DFT results

[r²SCAN] Sc₈Te₃Se₉ (C2): atomic volume = 25.8 Å³/atom
[r2SCAN+rVV10] Sc6SnBi2Te3 (C2/m): atomic volume = 25.8 Å³/atom
[r²SCAN] Fe₂ThSiC (Cmcm): atomic volume = 14.9 Å³/atom
[r²SCAN] NiRu₉ (P6̄m2): atomic volume = 13.3 Å³/atom
[LDA] NbPt₃Se₂Te₆ (P3m1): atomic volume = 23.2 Å³/atom
[r²SCAN] Y2Cu3In (Fmmm): atomic volume = 20.2 Å³/atom
[optB88-vdW] ZrHfCl₄ (Pm): atomic volume = 21.2 Å³/atom
[r2SCAN+U] messelite Ca₂Fe(PO₄)₂·2H₂O: atomic volume = 10.0 Å³/atom
[r²SCAN] Sr6Ga2N (P21/c): atomic volume = 34.0 Å³/atom
[HSE06] ZrSi₂ (Cmcm), -2% (001) biaxial strain: atomic volume = 16.1 Å³/atom [experimental value: unstrained ZrSi2 (Cmcm): volume = 16.71 Å³/atom (diffraction)]
[MACE-MPA-0 (machine-learned potential)] cubic antiperovskite Ca₃GeO (Pm3̄m), pressurized to 8 GPa: atomic volume = 19.5 Å³/atom [experimental value: Ca3GeO (Pm-3m) at ambient pressure: volume = 21.14 Å³/atom (diffraction)]
[r2SCAN+U] Np₂KCs₂O₇ (P1̄): atomic volume = 18.5 Å³/atom
[r²SCAN] LaAu3Zn5 (Pnma): atomic volume = 17.6 Å³/atom
[HISS+SOC] HgPb₆STe₆ (R3m) (remark: doubtful: this method may have relaxed the cell to another structure than the given one): atomic volume = 33.2 Å³/atom
[r2SCAN+U+rVV10] Ta₅F₁₉ (P3), ISPIN = 1: atomic volume = 18.0 Å³/atom
[LDA] PtCo (P4/nmm): atomic volume = 12.6 Å³/atom [experimental value: PtCo (P4/mmm): volume = 13.34 Å³/atom (diffraction)]
[PBEsol] SrAuBi (I41md): atomic volume = 30.1 Å³/atom [experimental value: SrAuBi (P63/mmc): volume = 28.80 Å³/atom (diffraction)]
[r²SCAN] Ga₂Ag₇Au₂ (C2/m): atomic volume = 17.4 Å³/atom
[r2SCAN+U] U₂Rb₂CsO₇ (Cmcm): atomic volume = 18.2 Å³/atom
[PBEsol] In₄Si (P1̄): atomic volume = 24.1 Å³/atom
[MS-B86bl] ZnPd₃Ag₂ (P4/mmm): atomic volume = 15.3 Å³/atom
[r²SCAN] SnNa₄O₃ (Cc): atomic volume = 16.5 Å³/atom
[PBEsol] Ga4PAsSb2 (Pmm2): atomic volume = 24.8 Å³/atom
[r²SCAN] L1₂-ordered AgPd₃: atomic volume = 15.4 Å³/atom